First-principles data

compound  space group  system  theory  remark  result  expt.
CuGaSe4Sn  I-4, no. 82  -  DD-RSH-CAM  -  computed band-gap energy 1.66 eV  CuGaSe4Sn (tetragonal): band gap 1.42 eV
Bi2MgO6Pt  P2_1/c, no. 14  -  HSE06  -  computed band-gap energy 2.73 eV  -
Ho2Ni2Pb  Cmmm, no. 65  -  r²SCAN  -  interband contribution to ε2 at 0.5 eV 54; interband contribution to ε2 at 0.75 eV 43; interband contribution to ε2 at 1 eV 22; interband contribution to ε2 at 1.25 eV 21; interband contribution to ε2 at 1.5 eV 21; interband contribution to ε2 at 2 eV 16  -
CoPdZr4  P4/mcc, no. 124  -  r²SCAN  -  per-atom electron population of the occupied Zr(4d) states 3.1; occupied Zr 4d band center relative to the Fermi level -1.59 eV; per-atom electron population of the occupied Co(3d) states 7.9; occupied Co 3d band center relative to the Fermi level -2.02 eV; per-atom electron population of the occupied Pd(4d) states 9.2; occupied Pd 4d band center relative to the Fermi level -3.94 eV  -
CrO8SbSc2  Cmmm, no. 65  -  r2SCAN+U  -  electron mass parallel to the a-axis 1.7 m_0; conduction-band effective mass along b 4.9 m_0; c-axis electron effective mass 8.6 m_0  -
LaMg2Ni9  R-3m  -  r2SCAN, for the best-conducting or the mean polarisation  -  Epl of the lowest plasmon mode (best-conducting or average polarization) 11.54 eV  -
fluorite-type O2Th  -  oxygen vacancy diffusion, 2+ charge state  r²SCAN  not checked against measurements  migration energy for a nearest-neighbour jump of 2.80 Å 0.66 eV  -
GeHgO5Sn  C2/c, no. 15  -  r2SCAN shifted to the HSE06 gap  -  photon energy at which the direct absorption coefficient reaches 1 μm⁻¹ 3.16 eV; computed absorption onset energy minus bandgap 0.42 eV; photon energy at which the direct absorption coefficient reaches 10 μm⁻¹ 4.30 eV; coefficient of direct absorption for 589 nm light 0.00 per μm; theoretical maximum power conversion efficiency of a 0.5 μm thick solar cell from direct absorption 3.2 %  -
CuGa3Ge2Y3  P-62m, no. 189  -  r²SCAN  -  enthalpy of formation -0.71 eV/atom  -
C18H26  P-1, no. 2  -  r2SCAN+rVV10  -  mean atomic volume 7.7 Å3/atom  volume 8.24 Å³/atom (100 K, diffraction)
Pa2Ir6B  Fm-3m  -  PBEsol  -  mean atomic volume 15.5 Å3/atom  -
C3Hf4S  P6_3/mmc, no. 194  -  r²SCAN  -  per-atom electron population of the occupied Hf(5d) states 2.9; per-atom electron population of the occupied C(2p) states 3.4; occupied C 2p band center relative to the Fermi level -3.85 eV; per-atom electron population of the occupied S(3p) states 4.6; occupied S 3p band center relative to the Fermi level -5.75 eV  -
Ga5HfMg2  C2/m, no. 12  gallium-site silicon (SiGa) (next to 8 Ga and 4 Hf), 1 in 20  HSE06  doubtful  mean density of states in a window of roughly ±0.4 eV centred on EF 0.303 states/eV per atom  -
Cu2Sc3Y  Pmc2_1, no. 26  -  r²SCAN  -  nearest-neighbour bond length d(Sc–Cu) 2.60 angstrom; nearest-neighbour bond length d(Y–Cu) 2.90 angstrom  -
Ca9Pd  R-3, no. 148  -  r²SCAN  -  density 1.94 g/cc; decomposition energy (negative if stable) 8 meV atom⁻¹; cohesive energy per atom 2.45 eV/atom; density of states at the Fermi level 1.01 per eV per atom  -
cubic double perovskite Ba2O6ScTa  -  ion: H, by: interstitial, directions: 1  r2SCAN (on a learned potential's structures, which DFT didn't relax again where its forces were small, with any size correction from that potential's own relaxations)  -  hydrogen interstitial migration energy along the most favorable pathway 0.51 eV  -
C2CsO6Pr  P-1, no. 2  -  r²SCAN  -  one-dimensional r.m.s. amplitude of vibration of cesium atoms at 0 K 0.047 angstrom; one-dimensional r.m.s. amplitude of vibration of praseodymium atoms at 0 K 0.034 angstrom; one-dimensional r.m.s. amplitude of vibration of carbon atoms at 0 K 0.054 angstrom; one-dimensional r.m.s. amplitude of vibration of oxygen atoms at 0 K 0.067 angstrom  -
C4H6AuF6N2P  Pa-3, no. 205  -  HISS+SOC  -  computed band-gap energy 6.00 eV  -
PuSe4SrTl2  P2/m, no. 10  -  r2SCAN+rVV10  -  energy above the convex hull 34 meV atom⁻¹; cohesive energy per atom 4.01 eV/atom; density 7.24 g/cc; SOC-corrected formation energy -1.330 eV/atom  -
AcO6RhTe  P312, no. 149  -  r²SCAN  -  mean Bader basin volume V_Bader of Rh 12.2 Å3; mean Bader basin volume V_Bader of Ac 22.7 Å3; mean Bader basin volume V_Bader of Te 8.8 Å3; mean Bader basin volume V_Bader of O 14.3 Å3  -
C3Si2Ti5 MAX phase  -  -  r²SCAN  -  enthalpy of formation -0.90 eV/atom  -
BaO8P2Si  C2/m, no. 12  electron carriers  r2SCAN + SOC  -  peak relaxation-time-normalized power factor at 300 K 3.0 ×10¹⁰ W/(m K² s); peak relaxation-time-normalized power factor at 600 K 8.1 ×10¹⁰ W/(m K² s); peak relaxation-time-normalized power factor at 900 K 14 ×10¹⁰ W/(m K² s)  -
BiGeSeTe2  C2, no. 5  +1% biaxial strain in the (001) plane  HSE06+D3(BJ)  -  computed band-gap energy 0.41 eV  -
CoRuScTa  F-43m, no. 216  -  r²SCAN  -  CIE L* 77; a* -1; CIELAB b* (+ yellow, − blue) -2; C* (CIELAB color) 2  -